First-principles data

sodium manganese fluoride (NaMnF4) in C2/m, monoclinic, start: r²SCAN by G0W0 from r2SCAN => band gap by G0W0 from r2SCAN 5.30 eV, least direct gap within one spin by G0W0 from r2SCAN 5.31 eV, splitting of the conduction edge between the spins by G0W0 from r2SCAN 1.53 eV, splitting of the valence edge between the spins by G0W0 from r2SCAN 2.65 eV
strontium scandium titanium oxide (SrSc2TiO6) in P4/mmm, tetragonal by DFT (r2SCAN) (remark: doubtful) => mean electron mass 1.27 electron masses
MoSeTe, 2D sheet, parallel-stacked bilayer with Se in the hollow position by DFT (LDA) => computed smallest direct gap 0.777 eV
intermetallic MgCoGa2 in Cmcm, orthorhombic by DFT (r2SCAN) => volume 15.2 Å³ per atom
rutile germanium dioxide in P42/mnm, tetragonal by DFT (PBEsol) => elastic constant C33 534.1 GPa, elastic constant C44 142.0 GPa, highest zone-centre vibration of the computed cell 817.3 cm⁻¹, Poisson's ratio (Hill average) 0.258, longitudinal speed of sound in a polycrystal 8.134 km/s, transverse speed of sound in a polycrystal 4.646 km/s [expt.: C33 = 599.4 GPa (rutile structure, 298 K), C44 = 161.5 GPa (single crystal, ultrasonics), Poisson's ratio = 0.256 (rutile, 293 K, Hill average of single-crystal elastic constants, ultrasonic pulse), longitudinal speed of sound = 8.56 km/s (rutile, 293 K, Hill average of single-crystal elastic constants, ultrasonic pulse), transverse speed of sound = 4.902 km/s (rutile, 293 K, Hill average of single-crystal elastic constants, ultrasonic pulse)]
PdSeS in P213 by PBEsol with the coupling to phonons => Sommerfeld coefficient γ 10.12 mJ/(mol K²)
rocksalt lanthanum monosulfide, -1% (001) biaxial strain by DFT (r2SCAN) => resistivity times mean free path, ρλ (in the basal plane) 10.97 10⁻¹⁶ Ω m², resistivity times mean free path, ρλ (along c) 11.47 10⁻¹⁶ Ω m², energy relative to the unstrained cell 3.667 meV/atom, mean in-plane stress, positive in tension -2.365 GPa
lithium gallium hydride in Cmcm, orthorhombic by DFT (r2SCAN) => energy of formation -0.15 eV per atom
RuOs3Si4 in Im-3m by PET-OMAD-S (machine-learned potential) => shear modulus (Hill average) 128.5 GPa, Young's modulus (Hill average) 333.6 GPa, highest zone-centre vibration of the computed cell 321.7 cm⁻¹, energy of mixing from OsSi and RuSi in the Pm-3m structure 1.335 meV/atom, Poisson's ratio (Hill average) 0.298, longitudinal speed of sound in a polycrystal 5.875 km/s
barium metatantalate in P-31m, trigonal, neutral vacancy on the oxygen sublattice, O-rich growth conditions by DFT (r2SCAN) => defect formation energy 6.20 eV
tetragonal zircon bismuth vanadate in I41/amd, tetragonal by DFT (PBE) => density 6.066 g/cm³, mean distance to the nearest neighbour 1.845 Å, lattice constant a 7.398 Å, lattice constant c 6.481 Å, mean distance from Bi to its 8 nearest neighbours 2.472 Å [expt.: density = 6.25 g/cm³ (dreyerite, X-ray), a = 7.3, c = 6.457 Å (zircon)]
AlB2-type zirconium diboride, [11-20] axis strained uniaxially by +0.8% by DFT (PBEsol) => lattice constant c 3.500 Å, density 6.165 g/cm³, mean distance to the nearest neighbour 2.055 Å, shortest distance from B to its first shell of neighbours 1.819 Å, longest distance from B to its first shell of neighbours 1.833 Å, mean transverse strain -0.120 % [expt.: unstrained ZrB2 (P6/mmm): density = 6.1 g/cm³ (theoretical density); unstrained ZrB2 (hexagonal, P6/mmm): a = 3.169, c = 3.53 Å]
BaH2SeI2 in Pnma, orthorhombic, window: 120 400 by DFT (r2SCAN) => strongest Raman line between 120 and 400 cm⁻¹ 215 cm⁻¹, scattering efficiency of the strongest Raman line between 120 and 400 cm⁻¹ 333.3 10⁻⁹ per cm and steradian, scattering efficiency of all the Raman lines between 120 and 400 cm⁻¹, longitudinal ones aside 575.7 10⁻⁹ per cm and steradian, share of the strongest Raman line between 120 and 400 cm⁻¹ in the spectrum's area 13 %, highest vibration at Γ, without the longitudinal shift 2370 cm⁻¹
lithiated spinel TiLiO2, double counting: following, kelvin: 600 by PBEsol+DMFT at 600 K, paramagnetic => paramagnet's gap by DMFT 0.0 eV, mass enhancement by DMFT 1.6, electronic heat capacity coefficient γ by DMFT, per formula unit 8.3 mJ/(mol K²), paramagnet's largest lasting local moment along one axis by DMFT 0.3 μB, largest instantaneous local moment along one axis by DMFT 1.36 μB
tantalum vanadium tungsten arsenide (Ta2VW6As) in P4/nmm, tetragonal by DFT (r2SCAN) => density 16.42 g/cm³, cohesive energy 7.28 eV/atom, states at Fermi level 0.31 per eV per atom
thallium tin sulfide (Tl4SnS4) in P21/c, monoclinic by r2SCAN+rVV10 => density 6.96 g/cm³, energy above competing phases -13 meV/atom, cohesive energy 3.30 eV/atom [expt.: density = 6.9 g/cm³]
lithium iron sulfide (LiFeS2) in I-42d, tetragonal by r2SCAN+rVV10 => mean electron mass 2.20 electron masses
germanium diselenide in I-42d, tetragonal, (110) surface plane, 12.9 Å slab by HSEsol => computed band gap 2.33 eV [expt.: bulk GeSe2 (amorphous): optical gap = 2.1 eV (298 K)]
rubidium barium niobium oxide (RbBa2Nb3O10) in P4/mmm, tetragonal by DFT (r2SCAN) => volume 15.4 Å³ per atom
Ce2N2Se in P-3m1, trigonal by DFT (r2SCAN) => share of the lattice thermal conductivity that is tunnelling between modes at 300 K by the Boltzmann equation in r2SCAN 1 %, ratio of the best direction's lattice thermal conductivity to the worst's at 300 K by the Boltzmann equation in r2SCAN 1.59, share of the heat-carrying phonons' scattering that is by four-phonon collisions at 300 K by the Boltzmann equation in r2SCAN 5 %
alpha-SnS in Pnma by r2SCAN+rVV10 => density 5.10 g/cm³, energy above competing phases -87 meV/atom, cohesive energy 3.79 eV/atom [expt.: density = 5.08 g/cm³ (orthorhombic), cohesive energy = 682 kJ/mol (heats of formation)]
ordered Ge0.1Si0.9 in R3m, rhombohedral by GFN1-xTB (tight binding) => bulk modulus 83 GPa
C15 LaRh2 in Fd-3m by DFT (PBE) => density 10.04 g/cm³, energy above competing phases -100 meV/atom, cohesive energy 5.91 eV/atom, states at Fermi level 0.45 per eV per atom
2H-niobium disulfide by DFT (r2SCAN) => share of S p in the states at the Fermi level 18 %
intermetallic La2Os7 in R-3m, rhombohedral, spin-paired calculation by DFT (r2SCAN) => energy of formation 0.19 eV per atom
erbium aluminate in Cmcm, orthorhombic by hybrid DFT (HSE06) (remark: 4f levels left out) => computed least direct gap 5.28 eV
Rb4BaW3O12 in P63 by DFT (r2SCAN) => energy of formation -2.49 eV per atom
ordered Ti0.5Hf0.5C in I41/amd, tetragonal by PET-OMAD-S (machine-learned potential) => lowest optical phonon at the zone centre (negative if imaginary) 163.8 cm⁻¹
intermetallic NbCu2Ir in P4/mmm, tetragonal, at the lattice parameters of NbRu2Ir by DFT (PBEsol) => computed band gap 0.00 eV
face-centered cubic lanthanum by DFT (PBEsol) => lattice constant a 5.129 Å, density 6.837 g/cm³, mean distance to the nearest neighbour 3.627 Å [expt.: a = 5.3 Å (fcc, 293 K), density = 6.15 g/cm³ (fcc, 293 K)]
ordered K0.5Li0.5AlSb in P-6m2, hexagonal by hybrid DFT (HSE06) => computed band gap 0.57 eV
CsCl-type RuHf by DFT (LDA) => density of states within about 0.2 eV of the Fermi level 0.241 states/eV per atom, mean Fermi velocity 7.338 10⁵ m/s, shear modulus (Hill average) 104.6 GPa, Young's modulus (Hill average) 272.0 GPa, elastic constant C11 415.7 GPa, elastic constant C12 133.1 GPa